Simulation summary

1. rhombohedral BiFeO3: mBEEF calculated widest gap near the Fermi level 1.897 eV, calculated gap between filled and empty levels 1.897 eV
2. CuCd2GaS4 in Cm: HISS calculated widest gap near the Fermi level 1.622 eV, calculated gap between filled and empty levels 1.622 eV
3. orthorhombic CdSnO3 in Pnma, no. 62: DFT-HSE06 calculated widest gap near the Fermi level 2.611 eV, calculated gap between filled and empty levels 2.611 eV; vs experiment: band gap = 3.0 eV (powder)
4. FeIn2S4 in I-42m: PBE0-1/3 (remark: doubtful) calculated widest gap near the Fermi level 3.402 eV, calculated gap between filled and empty levels 3.402 eV; vs experiment: FeIn2S4 (alloy, Fd-3m): band gap = 1.46 eV (20 K, optical transmission)